{"formula": "Pd4Pt4In", "sg": "I4/mmm, no. 139", "xc": "r2SCAN", "theoretical band gap including spin-orbit coupling [eV]": 0.00}
{"formula": "LaYRu4", "sg": "F-43m, no. 216", "case": "Pt-for-Ru substitution (Pt_Ru), site fraction 1/16", "xc": "PBEsol+DMFT", "maximum long-time d-shell magnetic moment in the paramagnetic phase [Bohr magnetons]": 0.201, "largest unscreened (instantaneous) d-shell local moment [Bohr magnetons]": 1.574}
{"formula": "Ta5Ge", "sg": "P-3, no. 147", "xc": "r2SCAN", "total magnetic moment per atom [μB/atom]": 0.00}
{"formula": "PtAu2Zn4", "sg": "Cmmm, no. 65", "xc": "r2SCAN", "number of 5d electrons per platinum atom in filled states": 9.4, "centre of gravity of the occupied Pt 5d states with respect to the Fermi energy [eV]": -3.24, "number of 5d electrons per gold atom in filled states": 9.8, "centre of gravity of the occupied Au 5d states with respect to the Fermi energy [eV]": -5.27, "number of 3d electrons per zinc atom in filled states": 10, "centre of gravity of the occupied Zn 3d states with respect to the Fermi energy [eV]": -7.54}
{"formula": "LiTl2CuSiTe4", "sg": "P1, no. 1", "xc": "r2SCAN+rVV10", "theoretical E_gap [eV]": 0.89}
{"formula": "LiTi4V3N8", "sg": "R-3m, no. 166", "case": "double counting: fixed, bands: r2scan, kelvin: 600", "xc": "r2SCAN+DMFT at 600 K with a fixed double counting", "minimum of the magnetic-ion character at the VBM and at the CBM (DMFT, 0 if gapless or if the gap is set by a wide band) [%]": 0.00}
{"formula": "alpha-AgGaO2", "sg": "R-3m, no. 166", "experimental value": "optical gap = 2.38 eV (optical onset)", "xc": "PBEsol", "theoretical E_gap [eV]": 0.65}
{"formula": "FeS6F2", "sg": "P-1, no. 2", "xc": "r2SCAN+rVV10", "total magnetic moment per atom [μB/atom]": 0.00}
{"formula": "Sc2O2Te", "sg": "I4/mmm", "case": "holes", "xc": "HSE06 with spin–orbit coupling", "peak relaxation-time-normalized power factor at 300 K [×10¹⁰ W/(m K² s)]": 32, "peak relaxation-time-normalized power factor at 600 K [×10¹⁰ W/(m K² s)]": 64, "peak relaxation-time-normalized power factor at 900 K [×10¹⁰ W/(m K² s)]": 96}
{"formula": "Na3TaSeS3", "sg": "R3m, no. 160", "xc": "r2SCAN+rVV10", "theoretical smallest direct gap [eV]": 3.53, "theoretical band gap including spin-orbit coupling [eV]": 3.34}
{"formula": "orthorhombic perovskite BaHfS3", "case": "neutral Hf-site vacancy (V_Hf), Hf-rich", "xc": "r2SCAN", "change in net magnetic moment [Bohr magnetons]": 0.0}
{"formula": "C5H10N2O7P2", "sg": "P-1, no. 2", "xc": "rVV10", "remark": "doubtful", "directionally averaged hole effective mass (harmonic mean) [m0]": 3.770}
{"formula": "LiK2AlCl6", "sg": "Fm-3m, no. 225", "xc": "LDA", "conduction-band effective mass [m0]": 0.61}
{"formula": "2H-WS2", "case": "[1-100] axis strained uniaxially by -3%", "xc": "LDA", "strain energy [meV per atom]": 13.01, "uniaxial stress (tension positive) [GPa]": -8.156}
{"formula": "w-BAs", "case": "[0001] axis strained uniaxially by -4.5%", "experimental value": "unstrained BAs (cubic, F-43m): band gap = 1.81 eV", "xc": "CAM-B3LYP", "theoretical E_gap [eV]": 4.36}
{"formula": "Sc2Cr2O7", "sg": "C2/m, no. 12", "xc": "r2SCAN+U", "Cr–O nearest-neighbor distance [angstrom]": 1.76, "Sc–O nearest-neighbor distance [angstrom]": 2.04}
{"formula": "BaY2ZnO5", "sg": "Pnma, no. 62", "xc": "r2SCAN", "electronic part of the relative permittivity (ε_el)": 4.20, "ε_0 − ε_∞": 15.1, "refractive index": 2.05, "Δn": 0.021, "below-gap reflectance": 0.118, "electronic polarizability [Å³ per formula unit]": 15.3}
{"formula": "RbBeP", "sg": "P63/mmc, no. 194", "xc": "MACE-MPA-0 (machine-learned potential)", "shear modulus (VRH average) [GPa]": 30.63, "VRH-averaged elastic modulus E [GPa]": 74.72, "stiffness matrix element C11 [GPa]": 120.7, "stiffness matrix element C12 [GPa]": 21.20, "stiffness matrix element C13 [GPa]": 9.06, "stiffness matrix element C33 [GPa]": 87.40}
{"formula": "RuBe3", "sg": "I4/mmm", "case": "(101) surface", "xc": "r2SCAN", "surface formation energy [J m-2]": 2.61}
{"formula": "TlSeO4", "sg": "R32, no. 155", "xc": "r2SCAN", "E above hull [meV per atom]": 20, "atomisation energy per atom [eV atom⁻¹]": 3.42, "crystal density [g/cm^3]": 5.93, "formation energy E_f calculated with spin–orbit coupling (SOC) [eV atom⁻¹]": -0.728}
{"formula": "La2IrAg", "sg": "P21/m, no. 11", "xc": "r2SCAN", "wavelength at the reflectance minimum [nm]": 720, "reflectivity at the dip [%]": 46}
{"formula": "C15H12N2O2", "sg": "P21, no. 4", "xc": "r2SCAN+rVV10", "E above hull [meV per atom]": 225, "atomisation energy per atom [eV atom⁻¹]": 5.23, "crystal density [g/cm^3]": 1.47}
{"formula": "CSi7", "sg": "Cm, no. 8", "xc": "r2SCAN", "crystal density [g/cm^3]": 2.502, "mean nearest-neighbour distance [angstrom]": 2.134, "length of lattice vector a [angstrom]": 12.14, "lattice parameter b [angstrom]": 3.642, "unit-cell parameter c [angstrom]": 6.359, "angle β between the conventional lattice vectors a and c [deg]": 100.0}
{"formula": "TaS2", "sg": "C2/m", "xc": "r2SCAN+rVV10", "avg. Bader vol. (Ta) [Å3]": 12.1, "avg. Bader vol. (S) [Å3]": 23.2}
{"formula": "Pb5Se4Te", "sg": "I4/mmm", "xc": "PBEsol", "lowest zone-center optical phonon frequency (negative if imaginary) [cm-1]": 20.64}
{"formula": "Co2Mn3O8", "sg": "Pmn21, no. 31", "case": "at T = 600 K", "xc": "r2SCAN+U", "a-axis lattice thermal conductivity of a single 100 nm grain [W/mK]": 7.1, "κ_L ∥ b (within one 100 nm grain) [W/mK]": 7.1, "c-axis κ_ph within one 100 nm crystallite [W/mK]": 3.1}
{"formula": "Bi2Sn2Se5", "sg": "P-3m1, no. 164", "xc": "r2SCAN+rVV10", "number of 4p electrons per selenium atom in filled states": 4.5, "occupied Se 4p band center relative to the valence band maximum [eV]": -2.89}
{"formula": "ScHf3C4", "sg": "Pm-3m", "xc": "r2SCAN", "total magnetic moment per atom [μB/atom]": 0.00}
{"formula": "NbMo2Fe9", "sg": "R-3m", "xc": "r2SCAN", "g(E_F) [per eV per atom]": 0.81}
{"formula": "Mg(VO)2(PO4)2", "sg": "P21/c", "case": "at 600 K", "xc": "r2SCAN+U", "ω at 50% κ_ph accumulation (100 nm grains) [cm-1]": 88, "ω at 90% κ_ph accumulation (100 nm grains) [cm-1]": 393}
{"formula": "KDy(CO3)2", "sg": "C2/c, no. 15", "case": "(11-1) surface, terminated by O (out of CO2), with CO (out of CO2) and K beneath", "xc": "r2SCAN", "remark": "4f levels left out", "position of filled surface states above the valence band edge [eV]": 0.92, "average surface stress (f_xx + f_yy)/2 (positive in tension) [N/m]": 0.4}
{"formula": "Re4Si7", "sg": "Cm, no. 8", "xc": "HSE06 with spin–orbit coupling", "intrinsic Seebeck coefficient along the direction of highest electrical conductivity at 300 K [uV/K]": 322, "intrinsic Seebeck coefficient along the direction of highest electrical conductivity at 600 K [uV/K]": 160, "intrinsic Seebeck coefficient along the direction of highest electrical conductivity at 900 K [uV/K]": 110, "intrinsic Seebeck coefficient along the second most conductive axis at 300 K [uV/K]": 341, "intrinsic Seebeck coefficient along the second most conductive axis at 600 K [uV/K]": 226, "intrinsic Seebeck coefficient along the second most conductive axis at 900 K [uV/K]": 186}